Calculated properties

crystal & symmetry & method & estimated Stokes shift for trivalent cerium [eV] & est. emission FWHM per band (Ce³⁺ doublet, 300 K) [meV] \\
\hline
LaI2F & P63/mmc & an estimate of Ce³⁺'s light (PBEsol ΔSCF and a learned potential's force constants) & 0.16 & 157 \\
KGdO$_{2}$ & R$\bar{3}$m, #166 & an estimate of Ce³⁺'s light (PBEsol ΔSCF and a learned potential's force constants) & 0.23 & 204 \\